Calculated properties

crystal, space group, functional, result, observed
B2 RuTi, "Pm-3m, #221", r2SCAN, electrical resistivity at 300 K 5.3 uOhm cm, -
wurtzite ZnS, P63mc, PET-OMat-S (machine-learned potential), mean κ_lat (T = 300 K) 31.99 W/(m·K); κ_lat ⊥ c at 300 K 31.86 W/(m·K); lattice thermal conductivity κ_L along c at 300 K 32.27 W/(m·K); average κ_L at 300 K (isotopically pure) 35.38 W/(m·K), "ZnS (F-43m): thermal conductivity 27 W/(m K) (300 K); ZnS (wurtzite, P63mc): thermal conductivity 27 W/(m K) (in the basal plane); ZnS (zincblende, F-43m): thermal conductivity 0.26 W/(cm K) (300 K)"
GaITe, "Pnnm, #58", HSE06, calculated minimum direct band gap 2.37 eV, -
rubidium tetraborate, "Fdd2, #43", r2SCAN+rVV10, formation energy per atom -2.55 eV per atom, -
"iron(II,III) oxide", "C2/m, #12", HSE06, formation energy per atom -1.71 eV per atom, "Fe3O4 (magnetite, Fd-3m): formation enthalpy -1118.4 kJ/mol (298.15 K)"
Bi2S5Sb2Te, "P-1, #2", r2SCAN+D4, formation energy per atom -0.30 eV per atom, -
copper iron sulfide, "P41212, #92", r2SCAN, average volume per atom 18.6 Å³ per atom, CuFeS2 (I-42d): volume 18.22 Å³/atom (diffraction)
fcc rhenium, -, PBEsol, bulk modulus 390 GPa, Re (P63/mmc): bulk modulus 370 GPa